Simulation summary

* Ti2V3Cr (R-3m): r2SCAN lowest optical phonon at the zone centre (negative if imaginary) 145.6 cm⁻¹
* chromium tetraboride (CrB₄) (Pnnm): r2SCAN volume 7.3 Å³ per atom [measured: CrB4 (Immm): volume 7.45 Å³/atom (diffraction)]
* Sc₄CSb₂ (I4/mmm): r2SCAN plasma frequency 2.64 eV, rms Fermi velocity 2.82 ×10⁵ m/s, resistivity times mean free path 21.6 ×10⁻¹⁶ Ω m², lowest plasma frequency 2.23 eV, highest plasma frequency 2.82 eV, resistivity times mean free path along best axis 19.1 ×10⁻¹⁶ Ω m²
* arsenopyrite-type RuSbS, fluorine atom occupying a sulfur lattice site: HSE06 transition level above valence band (+1/0) 0.40 eV, transition level below conduction band (+1/0) 1.14 eV, transition level above valence band (0/-1) 0.74 eV, transition level below conduction band (0/-1) 0.81 eV
* orthorhombic strontium hafnate (Pnma), holes: HSE06 + spin-orbit coupling Seebeck coefficient at 900 K (doping 1e+18 per cm³) 900 μV/K, Seebeck coefficient at 900 K (doping 1e+19 per cm³) 702 μV/K, Seebeck coefficient at 900 K (doping 1e+20 per cm³) 504 μV/K, Seebeck coefficient at 900 K (doping 1e+21 per cm³) 306 μV/K
* SmKGeSe₄ (P2₁): r2SCAN+rVV10 (remark: 4f levels left out) energy above hull 0.0 meV/atom, density 4.81 g/cm³ [measured: SmKGeSe4 (monoclinic): density 4.76 g/cm³ (calculated from X-ray cell)]
* AlCoFe₂ (Pmmm): r2SCAN field gradient Vzz (Co) -2.61 ×10²¹ V/m², field gradient's asymmetry (Co) 0.81, quadrupole coupling size (Co) 26.5 MHz, highest NQR line (Co) 5.29 MHz, field gradient Vzz (Al) 0.80 ×10²¹ V/m², field gradient's asymmetry (Al) 0.10
* Zr3RuB7 (Cmcm): r2SCAN interband ε2 (0.5 eV) 65, interband ε2 (0.75 eV) 45, interband ε2 (1 eV) 29, interband ε2 (1.25 eV) 23, interband ε2 (1.5 eV) 21, interband ε2 (2 eV) 19